First-principles data

1. CaMoSe4 (space group I41/a, no. 88): BLYP calculated minimum vertical band gap 0.287 eV
2. La2Mn2O3Se2 (space group I4/mmm, no. 139): HSE06 hybrid DFT calculated minimum vertical band gap 3.058 eV, highest spin magnetic moment among all atomic sites 4.220 μ_B; vs experiment: ordered moment = 4.15 μB (for Mn, at 6 K, by neutron powder diffraction)
3. C8Br8O2Te2 (space group P-1, no. 2): r²SCAN+D3(BJ) calculated minimum vertical band gap 0.922 eV
4. C6H4ClNO2 (space group P-1): rVV10 calculated minimum vertical band gap 3.345 eV
5. K2RuH6 (space group P-3m1, no. 164): HSE06 hybrid DFT calculated minimum vertical band gap 1.659 eV, median optical transition energy 6.778 eV
6. tetragonal hafnium dioxide, uniaxial strain ∥ [110]: -0.8%: HSE12 calculated minimum vertical band gap 6.908 eV; vs experiment: unstrained HfO2 (phase not stated): smallest direct gap = 5.9 eV
7. Pt3TeS2Se3 (space group Cm, no. 8), uniaxial strain ∥ [010]: -2%: HSE12s calculated minimum vertical band gap 0.970 eV
8. KGeP (space group R3m, no. 160): r²SCAN50 calculated minimum vertical band gap 3.936 eV